Computed values

RbGd2CuSe4 (Cmcm), (011) surface, ending in Se over Rb and Gd, from the bulk band edges / r2SCAN+rVV10 / surface electron affinity: 2.90 eV
LiMoOCl2F3 (C2/m) / rev-vdW-DF2 / volume: 17.4 Å³/atom
ZrCo2Pt (P4/mmm) / r²SCAN / colour CIELAB (L*): 82 / colour CIELAB (a*): -1 / colour CIELAB (b*): 2 / colour CIELAB (C*): 3
ε-Cu3Sn (Pmmn), +1.5% shear strain between [010] and [100] / r²SCAN / lowest optical phonon at the zone centre (negative if imaginary): 92.84 cm⁻¹
tetragonal La2Ir4Ge3Sb (P-4m2), recoil-free γ-ray resonance absorption by iridium-193 / r²SCAN / mean isomer shift against Ir metal: -0.05 mm/s
a-Ta-Nb-Ge-O (cation ratio Ta:Nb:Ge = 52:41:7) / r2SCAN+rVV10 (remark: a learned potential made the glass) / density: 5.74 g/cm³
argutite (germanium dioxide), N-As pair (N(O)–As(Ge)) / r²SCAN (remark: As_Ge–N_O(+6) may not be converged; the host may rearrange around As_Ge–N_O(+6); N_O(+5) can rearrange into a lower defect; N_O(+5) may not be converged; the host may rearrange around N_O(+5)) / binding energy (positive if they attract) (As_Ge(+1) + N_O(+5) → As_Ge–N_O(+6)): -0.64 eV
orthorhombic KRb3Sr4Bi2As2 (Imm2) / PET-OMat-S (machine-learned potential) / formation energy: -0.71 eV/atom
Ba2Au3InAl4 (P-4m2) / r²SCAN / absorption of a small sphere in water (400 to 700 nm): 21 μm²/μm³ / absorption of a small sphere in water (700 to 1350 nm): 5.7 μm²/μm³
monoclinic Cu2CrBr6 (C2/c) / r²SCAN / mean spins with what they induce (Cr): 2 μB
Hf2MoSi2 (P4/mbm) / r2SCAN, intrinsic part, bands filled at 300 K / spin Hall conductivity in r2SCAN with the spin along its own flow: 132 ħ/e S/cm / spin Hall conductivity in r2SCAN: -616 ħ/e S/cm
monoclinic Ba6Pd2I3Cl (C2/m) / r2SCAN+rVV10 / electrons per atom (filled shells, Cl 3p): 5.8 / band centre from the Fermi level (filled shells, Cl 3p): -6.54 eV
tetragonal Ba5Bi2O2 (P4/mmm) / r2SCAN+rVV10 / rms displacement along one axis at 298 K (Ba): 0.133 Å / rms displacement along one axis at 298 K (Bi): 0.119 Å / rms displacement along one axis at 298 K (O): 0.119 Å
trigonal Li3GdAs2 (P-3m1) / r²SCAN / electron mass (in the ab plane): 0.30 m_e / electron mass (along c): 0.76 m_e
monoclinic Pd4AuSn (C2/m), ε = +1.5% along [001], all other strain components zero / SOGGA / density of states within about 0.2 eV of the Fermi level: 0.428 states/eV per atom / energy relative to the unstrained cell: 2.660 meV/atom / uniaxial stress, positive in tension: 3.564 GPa
tetragonal BaCaNb2O6 (P4/mmm) / r²SCAN / volume: 13.3 Å³/atom
BaAg6O4 (Pnna) / r²SCAN / mean on site force constant (Ag): 117 N/m / mean on site force constant (Ba): 95 N/m / mean on site force constant (O): 147 N/m
tetragonal MnGaAl2As4 (110) surface (I-42m) / r²SCAN / surface energy: 0.75 J/m2
tetragonal CaIrSn5 (P4/mmm) / r²SCAN / resistivity times mean free path along worst axis: 21.3 ×10⁻¹⁶ Ω m²
Ca2Zn3Ga4Sn (P-4m2) / r²SCAN / formation energy: -0.37 eV/atom
orthorhombic Hf4Mn3Cu (Pmmm) / r²SCAN / field gradient Vzz (Cu): 0.68 ×10²¹ V/m² / field gradient's asymmetry (Cu): 0.01 / quadrupole coupling size (Cu): 3.62 MHz / highest NQR line (Cu): 1.81 MHz
tetragonal Y3CoO (P4/mbm) / r²SCAN / density of states within about 0.2 eV of the Fermi level: 0.696 states/eV per atom
LaNi2GeP (I4mm) / r²SCAN / calculated band gap: 0.00 eV
rhombohedral HgZn2S2Se (11-20) surface (R3m), 3.9 Å thick layer / r²SCAN / surface ionization energy: 6.25 eV
Mn(SO4)F (C2/c) / r2SCAN+U / electrons per atom (filled shells, F 2p): 5.6 / band centre from the valence band top (filled shells, F 2p): -4.30 eV
Ga2S3 (Cm) / r2SCAN+rVV10 (remark: without LO-TO splitting) / highest zone-center phonon frequency: 430 cm-1; vs expt.: Ga2S3 (Cc): highest zone-centre phonon 411 cm⁻¹ (powder, infrared spectroscopy)
orthorhombic Zn2SnO4(010) [spinel (110)]/cubic CdSe(110) / r2SCAN+rVV10 / work of separation: 1.21 J/m² / shortest distance across: 2.24 Å / interface dipole: -0.25 eV
Cmce Ba5Sb4(100) on Pm-3m SrTiO3(100) / r2SCAN+rVV10 / work of separation: 1.30 J/m² / shortest distance across: 2.54 Å / interface dipole: 0.544 eV
rock-salt sodium bromide (Fm-3m), at a pressure of 6 GPa / r²SCAN / volume: 21.9 Å³/atom; vs expt.: NaBr (Fm-3m) at ambient pressure: volume 26.64 Å³/atom (diffraction)
tetragonal HfMnRh2 (P4/mmm) / r²SCAN / largest spin moment within a sphere: 4.14 μB
HfTaSe (P4/nmm), sheet, 2 layers / rev-vdW-DF2 / calculated band gap: 0.00 eV
tetragonal Sr2Pb2GdCu3O8 (P4/mmm) / r²SCAN (remark: has imaginary modes; without LO-TO splitting) / highest zone-center phonon frequency: 627 cm-1